In experiments on Li5 N4 Re1 (Pmmn), a = 6.719, b = 6.627, c = 4.893 Å (293 K, powder X-ray diffraction, on the paper's own axes). According to r2SCAN, Li5 N4 Re1 in Pmmn has a unit-cell parameter a of 6.605 Å, a cell length b of 6.674 Å and a c lattice constant of 4.863 Å.